Task: estimate the DFT (r2SCAN) result for Cd2Ba (space group Imma).
Answer: electric field gradient Vzz at Ba -2.83 ×10²¹ V/m², EFG asymmetry (Ba) 0.35, Ba NQCC (absolute value) 16.1 MHz, highest NQR transition frequency for Ba 8.23 MHz, electric field gradient Vzz at Cd 4.36 ×10²¹ V/m² and EFG asymmetry (Cd) 0.35

Q: What does HSE06+D3 give for magnesium polonide (MgPo) (space group F-43m)?
A: The calculated VBM–CBM gap is 2.03 eV.

Task: estimate the DFT (r2SCAN) result for defect chalcopyrite manganese thiogallate (for T = 300 K).
Answer: lattice component of thermal conductivity (κl) 12 W/(m·K), phonon thermal conductivity of the isotopically pure crystal 12 W/(m·K), polycrystalline lattice thermal conductivity (100 nm grain size) 5.3 W/(m·K), lattice contribution to the thermal diffusivity 6.9 mm²/s, isochoric heat capacity per unit volume 1.69 MJ/(m³ K) and heat-capacity-weighted anharmonic linewidth-to-frequency ratio in percent 0.94

Task: estimate the B3LYP result for sylvite (potassium chloride).
Answer: atomic volume 32.8 Å³ per atom
Measurements on it find a volume of 31.08 Å³/atom (298 K, diffraction).

Task: estimate the r2SCAN+rVV10 result for GeRuSe(011) surface (space group Pmn21) (remark: may be polar).
Answer: E_surf 1.58 J/m²

Q: What does AM05 give for NaCuSe (space group Cmme)?
A: The atomic volume is 25.0 Å³ per atom.
As measured, NaCuSe (P4/nmm) has a volume of 19.11 Å³/atom (diffraction).

Task: estimate the hybrid DFT (HSE06) result for MoW2Nb(110) surface (space group F-43m) (t_film = 4.5 Å).
Answer: E_vac − EF 4.40 eV

Task: estimate the hybrid DFT (HSE06) result for a lanthanum–lanthanum defect pair (La_Zr–La_Zr) in baddeleyite (zirconium oxide) (remark: the host may rearrange around La_Zr–La_Zr(+2); the host may rearrange around La_Zr–La_Zr(0)).
Answer: (0/+2) level relative to the valence band maximum 0.30 eV and (0/+2) level's depth below the conduction band minimum 4.91 eV

Task: estimate the DFT (r2SCAN) result for Pd2Ni13(21-3) surface (space group P-1).
Answer: DFT-r2SCAN adsorption energy of atomic hydrogen -0.58 eV

Task: estimate the DFT (r2SCAN) result for Ag2P2O7 (space group C2/c).
Answer: electron effective mass 3.50 mₑ

Task: estimate the DFT (r2SCAN) result for Ti2ON2 (space group P1).
Answer: energy separation ΔE to the next valence band 0.05 eV

Task: estimate the DFT-PBEsol result for CZGSe (Cu2ZnGeSe4) (space group Pmn21) (ε_biax = +1.6% in the (100) plane).
Answer: atomic volume 21.8 Å³ per atom
Experiment gives unstrained Cu2ZnGeSe4 (I-42m) a volume of 21.73 Å³/atom (diffraction).

Task: estimate the DFT (r2SCAN) result for Sr2AgZn3 (space group Fmmm).
Answer: shortest Zn–Zn distance 2.56 Å, minimum Ag–Zn interatomic distance 2.65 Å and minimum Sr–Ag interatomic distance 3.36 Å

Q: What does hybrid DFT (HSE06) give for Zn3Cs2S4 (space group Ibam)?
A: The calculated VBM–CBM gap is 4.09 eV.

Task: estimate the DFT (r2SCAN) result for V3Co4Zn (space group P4/mmm).
Answer: color coordinate L* 81, a* 2, CIE b* -1 and C* 3

Task: estimate the DFT (r2SCAN) result for FeNi6Pt (space group P-6m2).
Answer: magnitude of the Fe spin magnetic moment with spin-orbit coupling 3.26 μB, magnitude of the Ni spin magnetic moment with spin-orbit coupling 0.82 μB, magnitude of the Pt spin magnetic moment with spin-orbit coupling 0.39 μB and total spin moment M_spin with spin–orbit coupling (SOC) 8.06 μB per formula unit

Q: What does r2SCAN+rVV10 with HSE06 band edges give for P-Ti3AlC(111) deposited on cubic Si(111) (remark: this method failed a lab check: a barrier's change between two metals on one substrate)?
A: The ΦBn is 0.46 eV and the ΦBp is 0.66 eV.

Task: estimate the r2SCAN+D3(BJ) result for AuLaOSe (space group P4/nmm).
Answer: softest optical mode frequency at q = 0 (negative if unstable) -71.39 cm-1

Q: What does r2SCAN+rVV10 give for a-Te0.35Sb0.33Se0.32 (remark: a learned potential made the glass)?
A: The high-frequency dielectric constant is 15.6 and the static dielectric constant is 41.6.

Q: What does DFT (r2SCAN) give for Ga5Hf2 (space group P4/mbm)?
A: The shortest Ga–Ga distance is 2.80 Å and the minimum Hf–Ga interatomic distance is 2.82 Å.

Q: What does r2SCAN+rVV10 give for orthorhombic AlInN2(010) [wurtzite (10-10)] grown on orthorhombic Si2N2O(110)?
A: The ideal work of separation is 2.08 J/m², the shortest interatomic distance across the interface is 1.78 Å and the interfacial dipole is -0.773 eV.

Task: estimate the DFT-PBEsol result for Sn7Ir3 (space group Im-3m).
Answer: calculated VBM–CBM gap 0.00 eV

Task: estimate the DFT (r2SCAN) result for Cs2LiFeC6N6 (space group Fm-3m).
Answer: Nv at 300 K 3.2e+20 per cm³, spacing between the uppermost valence band and the next one of like spin 0.01 eV and separation of the valence-band edges of the two spin channels 0.60 eV

Task: estimate the r2SCAN+rVV10 result for In4GeS3 (space group I4/mmm).
Answer: calculated VBM–CBM gap 0.00 eV

Q: What does r2SCAN+rVV10 give for K3OCl(100) surface (space group Pnma) (terminated by 2 K, with Cl beneath) (remark: The ionisation energy lies outside the usual range, so it may be wrong)?
A: The displacement of surface potassium atoms away from the middle of the slab is -0.38 Å.

Q: What does DFT (r2SCAN) give for Ta2TiSi2 (space group P4/mbm)?
A: The imaginary part of the interband dielectric function at 0.5 eV is 59, the imaginary part of the interband dielectric function at 0.75 eV is 53, the imaginary part of the interband dielectric function at 1 eV is 43, the imaginary part of the interband dielectric function at 1.25 eV is 35, the imaginary part of the interband dielectric function at 1.5 eV is 31 and the imaginary part of the interband dielectric function at 2 eV is 24.

Task: estimate the DFT (r2SCAN) result for Sc3CSb (space group Cmmm).
Answer: bulk resistivity times mean free path along the axis where the product is largest 32.3 ×10⁻¹⁶ Ω m²

Q: What does DFT (r2SCAN) give for InCuHf4N2 (space group P-6m2)?
A: The imaginary part of the interband dielectric function at 3 eV is 14 and the imaginary part of the interband dielectric function at 5 eV is 6.7.

Q: What does DFT (r2SCAN) give for manganese disilicide (MnSi2) (space group Cmce)?
A: The maximum local moment m_max is 1.60 μB, the saturation magnetization is 0.01 T, the Fermi-level spin polarization magnitude is 4 % and the energy advantage of parallel spin alignment over the best alternative arrangement is -63 meV per magnetic atom.

Q: What does r2SCANh give for PZT 50/50 (Pb2ZrTiO6) (space group R3m)?
A: The static dielectric constant ε0 is 123.7.
Measurements on PbZr0.5Ti0.5O3 (alloy, P4mm) find a static permittivity of 641 (298 K, capacitance bridge).

Task: estimate the DFT (r2SCAN) result for Mn2Ca2Si2C (space group C2/m).
Answer: bulk resistivity times mean free path along the axis where the product is largest 106 ×10⁻¹⁶ Ω m²

Task: estimate the DFT (r2SCAN) result for Fe2HfSi (space group Fm-3m).
Answer: cohesive energy per atom with spin-orbit coupling (SOC) 5.30 eV atom⁻¹